{"formula": "Sn2Ge4Te7", "sg": "R-3m", "xc": "r²SCAN+rVV10", "Te 5s orbital occupancy per atom": 1.8, "occupied Te 5s band center relative to the Fermi level [eV]": -11.28, "Te 5p orbital occupancy per atom": 4.1, "occupied Te 5p band center relative to the Fermi level [eV]": -2.88}
{"formula": "Y2Fe4RhB4", "sg": "Fmmm, orthorhombic", "xc": "r2SCAN", "Y 4d projected DOS at the Fermi level (states/eV per Y atom)": 0.34, "Fe 3d projected DOS at the Fermi level (states/eV per Fe atom)": 0.62, "Rh 4d projected DOS at the Fermi level (states/eV per Rh atom)": 0.43, "B 2p projected DOS at the Fermi level (states/eV per B atom)": 0.11}
{"formula": "Rb3Tl3SnO8", "sg": "R-3m, rhombohedral", "xc": "r2SCAN", "hull distance [meV per atom]": 2, "energy of cohesion [eV/atom]": 3.58, "volumetric mass density [g cm⁻³]": 7.11, "formation enthalpy with spin-orbit coupling [eV/atom]": -1.263}
{"formula": "Ba2AlSnTe5", "sg": "Cmc21, orthorhombic", "xc": "r²SCAN+rVV10", "electric field gradient V_zz at Al [×10²¹ V/m²]": -1.03, "electric field gradient asymmetry η at the aluminum nucleus": 0.60, "Al quadrupolar coupling constant C_Q (absolute value) [MHz]": 3.64, "highest NQR transition frequency for Al [MHz]": 1.03, "electric field gradient V_zz at Sn [×10²¹ V/m²]": -4.60, "electric field gradient asymmetry η at the tin nucleus": 0.21}
{"formula": "ZrTiAsP", "sg": "P-6m2", "xc": "r2SCAN", "wavelength at the reflectance minimum [nm]": 430, "R_min at the reflectivity dip [%]": 44}
{"formula": "Au4Al3", "sg": "I4/mmm", "xc": "EAM (force field)", "remark": "doubtful: it relaxed to a cell whose proportions differ from the given one's by over 8%; without LO-TO splitting", "top zone-centre optical mode [cm⁻¹]": 217}
{"formula": "Cr3GeN", "sg": "P-421m", "case": "(001) surface, ending in 2 Cr over 2 N", "xc": "r2SCAN", "work function Φ [eV]": 4.2}
{"formula": "amorphous Sn47Ga22In22W9 oxide", "xc": "r²SCAN+rVV10", "remark": "a learned potential made the glass", "harmonic lattice specific heat C_V at 500 K [J g⁻¹ K⁻¹]": 0.446, "harmonic lattice specific heat C_V at 600 K [J g⁻¹ K⁻¹]": 0.461}
{"formula": "Mg2GeO4(110) on top of Ge(110)", "xc": "r²SCAN+rVV10 with HSE06 band edges", "valence band discontinuity ΔE_v (positive if higher in Mg2GeO4) [eV]": -3.49, "conduction band discontinuity ΔE_c (positive if higher in Mg2GeO4) [eV]": 1.09}
{"formula": "chalcopyrite BeSiAs2", "sg": "I-42d, tetragonal", "xc": "r2SCAN", "largest linear electro-optic coefficient [pm/V]": 0.94, "(n³r)_max [pm/V]": 28.0, "max. EO figure of merit n³r/ε_r (ε_r parallel to the field) [pm/V]": 2.63}
{"formula": "Ba2Au7Sb", "sg": "P-4m2, tetragonal", "xc": "r2SCAN", "Sb 5p orbital occupancy per atom": 3.8, "occupied Sb 5p band center relative to the Fermi level [eV]": -3.19}
{"formula": "MgPd6In", "sg": "I4mm, tetragonal", "xc": "r2SCAN", "remark": "metallic, and in good metals electrons carry most of the heat", "bulk-to-shear modulus ratio": 3.33, "P-wave velocity V_P [km s⁻¹]": 4.53, "shear sound velocity [km s⁻¹]": 2.10, "average speed of sound [km s⁻¹]": 2.36, "Debye characteristic temperature [K]": 282, "glass limit of κ_lat [W/mK]": 0.78}
{"formula": "ThNiSn", "sg": "F-43m", "xc": "r²SCAN+SOC", "remark": "The undoped crystal's own electrons and holes change the coefficient by 10 μV/K or more up to 10¹⁹ per cm³ at 300 K, up to 10²⁰ at 600 K and up to 10²⁰ at 900 K, and the second set's often at heavier doping and lower temperature too. Those values, of which some even have their sign reversed, hang on the gap, and on giving electrons and holes the same relaxation time. HSE06 gives these bands a gap of 0.20 eV", "σ/τ at zero doping and T = 300 K [×10¹⁸ per Ω m s]": 0.26, "σ/τ at zero doping and T = 600 K [×10¹⁸ per Ω m s]": 2.9, "σ/τ at zero doping and T = 900 K [×10¹⁸ per Ω m s]": 8.7}
{"formula": "Na6SeS5", "sg": "P31m, trigonal", "case": "(10-10) slab", "xc": "r²SCAN+rVV10", "γ_surf [J/m2]": 0.6}
{"formula": "Ag2HgGeTeSe3", "sg": "Cm", "xc": "r2SCAN", "shear modulus [GPa]": 14, "E [GPa]": 37}
{"formula": "NbNiGe", "sg": "I4/mmm", "xc": "r2SCAN", "electric field gradient V_zz at Nb [×10²¹ V/m²]": -4.07, "electric field gradient asymmetry η at the niobium nucleus": 0.00, "Nb quadrupolar coupling constant C_Q (absolute value) [MHz]": 31.5, "highest NQR transition frequency for Nb [MHz]": 5.24, "electric field gradient V_zz at Ni [×10²¹ V/m²]": -2.70, "electric field gradient asymmetry η at the nickel nucleus": 0.52}
{"formula": "α-quartz silica", "case": "Sn(Si)–C(Si) pair", "xc": "HSE06", "μ_spin(q = +1) [μB]": 1, "μ_spin(q = 0) [μB]": 0}
{"formula": "LaAu3(CN)6·3H2O", "sg": "P63/mcm, hexagonal", "xc": "r²SCAN shifted to the HSE06 gap+SOC", "calculated absorption edge offset above E_g [eV]": 0.00, "direct absorption edge (α = 10 μm⁻¹) [eV]": 2.44, "linear absorption coefficient (direct transitions, 589 nm) [per μm]": 2.7, "photovoltaic efficiency limit of a 0.5 μm film from direct optical transitions [%]": 21.7}
{"formula": "BaMgBi2", "sg": "I4/mmm", "xc": "r²SCAN+rVV10", "nearest-neighbour bond length d(Mg–Bi) [Å]": 2.96, "Bi–Bi nearest-neighbor distance [Å]": 3.30, "nearest-neighbour bond length d(Ba–Bi) [Å]": 3.64}
{"formula": "sodium bismuth titanate", "sg": "P4mm, tetragonal", "xc": "r2SCAN", "lowest optical-branch frequency at the BZ center (negative for an imaginary mode) [cm⁻¹]": 85.65, "ε_∞ (isotropic average)": 4.944, "static refractive index n(0) averaged over directions": 2.224, "n_e − n_o": -0.069, "lab value": "Na0.5Bi0.5TiO3 (alloy, R3c): refractive index 2.346 (film, at 2066 nm, ellipsometry)"}
{"formula": "novgorodovaite (Ca2(C2O4)Cl2·2H2O)", "xc": "r²SCAN+SOC", "magnitude of the valence-band spin splitting [meV]": 0.00, "k-linear spin-splitting coefficient of the valence band [eV Å]": 0.00, "conduction band spin-splitting energy [meV]": 0.00, "coefficient α of the linear-in-k spin splitting in the conduction band [eV Å]": 0.00}
{"formula": "YRh4Sn", "sg": "F-43m, cubic", "case": "119Sn Mössbauer spectrum", "xc": "r2SCAN", "Sn isomer shift δ (vs. CaSnO3 or SnO2) [mm/s]": 1.91, "Mössbauer quadrupole splitting of tin [mm/s]": 0.00}
{"formula": "Ta3Nb4Co6", "sg": "R-3m, rhombohedral", "xc": "r2SCAN", "volumetric mass density [g cm⁻³]": 11.3}
{"formula": "Zr5Se4", "sg": "I4/m", "xc": "r2SCAN", "nearest-neighbour bond length d(Zr–Se) [Å]": 2.76}